Simulation summary

SrCd2Si2 (I4/mmm) by PBEsol => volume 21.9 Å³ per atom
ruthenium monosilicide (RuSi) (P63/mmc) by r2SCAN => volume 14.1 Å³ per atom
zinc-blende beryllium selenide (F-43m), P = 20 GPa by r2SCAN => volume 14.4 Å³ per atom
Ru2VIn (Fm-3m) by r2SCAN => volume 14.8 Å³ per atom
SiGe5 (P21) by vdW-DF => volume 23.2 Å³ per atom
CaYPd (Pnma) by PBE => volume 27.0 Å³ per atom
rhombohedral barium metatitanate (R3m) by HSE06 => volume 12.9 Å³ per atom [experimental value: volume = 12.85 Å³/atom (diffraction)]
ordered Ge0.25Si0.75 (P3m1), uniaxial [0001] strain of -1% by SCAN => volume 20.5 Å³ per atom
lanthanum monobismuthide (LaBi) (Fm-3m) by PET-OMAD-S (machine-learned potential) => volume 35.8 Å³ per atom
NaBaOsH7 (C2221) by PBEsol => volume 12.3 Å³ per atom
rhodium orthovanadate (RhVO4) (Cmmm) by r2SCAN => volume 10.0 Å³ per atom
lanthanum hydride oxide (LaHO) (Pnma) by vdW-DF-cx => volume 14.4 Å³ per atom
Ti2ZrC3 (I4/mmm) by PBEsol => volume 11.0 Å³ per atom
CaLaIr7 (R-3m) by PBE => volume 18.1 Å³ per atom
BaCdAsH (P3m1) by r2SCAN => volume 23.2 Å³ per atom
Ba3Sr3Hg2Si (P-62m) by r2SCAN => volume 39.7 Å³ per atom
Tl2NiMnO6 (P21/m) by r2SCAN+U => volume 11.0 Å³ per atom
rock-salt strontium monosulfide, P = 3 GPa by r2SCAN => volume 26.2 Å³ per atom [experimental value: SrS (Fm-3m) at ambient pressure: volume = 27.27 Å³/atom (diffraction)]
CaYGeH (P-6m2) by PET-OMAD-S (machine-learned potential) => volume 21.5 Å³ per atom
Cs2TeI6 (Fm-3m), at 1.5 GPa by LDA => volume 38.8 Å³ per atom
Ta2B2O7(C2O4) (Cm) by PBE => volume 18.1 Å³ per atom
NaSbTe2 (R-3m) by PBEsol => volume 30.9 Å³ per atom
Zr5Cr2H13 (I-4m2) by r2SCAN => volume 8.9 Å³ per atom
B2NP (P3m1), P = 4.5 GPa by PET-OMat-S (machine-learned potential) => volume 8.6 Å³ per atom
Li2SrCa2 (P42/mnm) by PBE => volume 36.0 Å³ per atom
ordered Sn1.5Ge1.5N4 (Imm2) by PET-OMat-S+D3(BJ) (machine-learned potential) => volume 11.7 Å³ per atom
B32 lithium aluminide, P = 20 GPa by PBEsol => volume 12.3 Å³ per atom
cadmium monosulfide (CdS) (Cmc21) by PBE => volume 26.2 Å³ per atom [experimental value: CdS (F-43m): volume = 24.81 Å³/atom (diffraction)]
Np2AsTe (R-3m) by PBE => volume 27.5 Å³ per atom
SbTeBr (Pnma) by r2SCAN+D4 => volume 33.3 Å³ per atom
B1 lithium chloride by PBE => volume 17.1 Å³ per atom [experimental value: volume = 17.00 Å³/atom (diffraction)]
Ba2Ag2C3S3 (R-3m) by r2SCAN+rVV10 => volume 20.8 Å³ per atom